r²SCAN+rVV10 gives RaGa2Ge2 (space group I4/mmm) a volume of 24.4 Å³ per atom.

PET-OMat-S (machine-learned potential) gives Ti2TaNbRu8Al4 (space group I4/mmm) a volume of 14.5 Å³ per atom.

DFT-r2SCAN gives Li2Ni3CuGe2 (space group P-4m2) a volume of 11.4 Å³ per atom.

LAK predicts that Li4ClF3 (space group Pm-3m) has a volume of 10.5 Å³ per atom.

rigid-ion Morse (force field) predicts that Mg3ZnO4 (space group P4/mmm) (-2.4% biaxial strain in the (001) plane) has a volume of 9.1 Å³ per atom.

As measured, BAs (F-43m) at ambient pressure has a volume of 13.63 Å³/atom (diffraction). DFT-PBEsol gives cubic BAs (space group F-43m) (at 4 GPa) a volume of 13.2 Å³ per atom.

DFT-r2SCAN gives KTaF6 (space group P63/mmc) a volume of 23.5 Å³ per atom.

In the lab, LaTl (Pm-3m) shows a volume of 30.49 Å³/atom (diffraction). DFT (LDA) gives B2 LaTl a volume of 29.1 Å³ per atom.